DFT results

CaPdBi (No. 62)
functional: r2SCAN+rVV10
formation energy: -0.8 eV/atom

ScAu3Al (No. 12)
functional: r2SCAN
volume: 17 Å³/atom

interface between Ni (001) and InTaO4 (010) (wolframite structure)
functional: r2SCAN+rVV10
remark: this method failed a lab check: a work of adhesion's change between two substrates
work of separation: 1.85 J/m²
work of adhesion (at most twice the metal's surface energy): 1.85 J/m²
contact angle: 111 degrees

La2Mo2Ge2C (No. 12)
functional: r2SCAN
elastic constant (C11): 220 GPa
elastic constant (C12): 100 GPa
elastic constant (C13): 44.8 GPa
elastic constant (C22): 168 GPa
elastic constant (C23): 75.1 GPa
elastic constant (C33): 174 GPa

RaAu2F8 (No. 82)
functional: r2SCAN
energy above hull: 0.0 meV/atom
cohesive energy: 3.48 eV/atom
density: 6.84 g/cm³
formation energy with spin-orbit coupling: -2.109 eV/atom

SrCa2La (No. 166)
functional: r2SCAN
formation energy: 0.1 eV/atom

tetragonal CuGaSe2 (110) grown on cubic Si (110)
functional: r2SCAN+rVV10 with HSE06 band edges
valence offset (film less substrate): -0.345 eV
conduction offset (film less substrate): -0.0966 eV

CuAu-I-type MnPt
functional: the RPA on formation and cohesion (on r2SCAN's orbitals)
remark: from α-Mn
formation energy by the RPA: -0.729 eV per atom

tetragonal Ti5Si4 (001) on top of tetragonal Rb2HgO2 (001)
functional: r2SCAN+rVV10
remark: this method failed a lab check: work of separation
work of separation: 2.25 J/m²

AuAlS2 (No. 194), (10-10) slab, outermost layer AuS2, subsurface 2 Al
functional: r2SCAN
filled surface states above valence top: 0.14 eV
tensile surface stress averaged over directions: 1.0 N/m

LuNiSi2 (No. 63)
functional: r2SCAN
formation energy: -0.8 eV/atom

Cu6Au (R-3m)
functional: r2SCAN
interband ε2 (0.5 eV): 38
interband ε2 (0.75 eV): 9.8
interband ε2 (1 eV): 4.0
interband ε2 (1.25 eV): 2.1
interband ε2 (1.5 eV): 2.7
interband ε2 (2 eV): 7.0

cubic ZnSe, -3% uniaxial strain along [001]
functional: PBEsol
remark: without LO-TO splitting
highest zone-center phonon: 212 cm-1
measured: unstrained ZnSe (zinc blende, F-43m): highest zone-centre phonon = 205 cm⁻¹ (powder, 300 K, Raman scattering)

Sr6RhAu (C2/m)
functional: r2SCAN+rVV10
exfoliation energy: 41.9 meV/Å²
exfoliation energy: 279 meV/atom
layer states at Fermi level: 0.51 per eV per atom
layer work function: 2.35 eV
layer thickness between outermost nuclei: 3.95 Å

Ba2InSn (No. 11), (100) slab, outermost layer Sn, subsurface Ba, from the bulk band edges
functional: r2SCAN
surface ionization energy: 3.1 eV

LiCaN (No. 62)
functional: r2SCAN
electron mass (along a): 0.30 m_e
electron mass (along c): 0.34 m_e
electron mass (along b): 0.37 m_e

Sc5GaTe4 (No. 87), (310) slab
functional: r2SCAN+rVV10
surface energy: 0.7 J/m2

Lu2GaSbO7 (No. 74), Mössbauer hyperfine parameters of 121Sb
functional: r2SCAN
isomer shift against InSb (Sb): 8.06 mm/s
quadrupole coupling (Sb): -6.22 mm/s
field gradient Vzz (Sb): 14.2 ×10²¹ V/m²
field gradient's asymmetry (Sb): 0.33

Sb2Br9 (No. 164)
functional: r2SCAN+rVV10
electrons per atom (filled shells, Sb 5s): 1.5
band centre from the Fermi level (filled shells, Sb 5s): -9.81 eV
electrons per atom (filled shells, Sb 5p): 2.3
electrons per atom (filled shells, Br 4p): 5.3
band centre from the Fermi level (filled shells, Br 4p): -1.58 eV

La4Pd3Au5 (No. 6)
functional: r2SCAN
states at the Fermi level: 0.49 per eV per atom

Bi4TeS5 (No. 11)
functional: r2SCAN+rVV10
density: 6.94 g/cm³
energy above competing phases: 16 meV/atom
cohesive energy: 3.22 eV/atom

C17H16N2O4S (No. 2)
functional: r2SCAN+rVV10 shifted to the HSE06 gap
onset of direct absorption at 1 per μm: 2.82 eV
computed onset above band gap: 0.04 eV
onset of direct absorption at 10 per μm: 2.87 eV
direct absorption at 589 nm: 0.00 per μm
efficiency of an ideal solar cell 0.5 μm thick by direct absorption: 5.6 %

geigerite Mn5(HAsO4)2(AsO4)2·10H2O
functional: r2SCAN+U
electrons per atom (filled shells, Mn 3d): 5.2
band centre from the valence band top (filled shells, Mn 3d): -2.27 eV
electrons per atom (filled shells, H 1s): 0.4
band centre from the valence band top (filled shells, H 1s): -8.28 eV
electrons per atom (filled shells, As 4s): 0.5
band centre from the valence band top (filled shells, As 4s): -10.08 eV

ScMn2Ga5 (No. 139)
functional: r2SCAN
volume: 16 Å³/atom